With PBE+D3, we obtain for L12 Mn3Ir in Pm-3m a Mn spin moment of 2.51 μB. As measured, it has an ordered moment of 2.6 μB (L12 (AuCu3 type), for Mn).
With vdW-DF3-opt2, we obtain for MnWO4 in P2/c, no. 13 a Mn spin moment of 3.87 μB. As measured, it has an ordered moment of 4.5 μB (wolframite, monoclinic P2/c, for Mn, 9 K, neutron diffraction).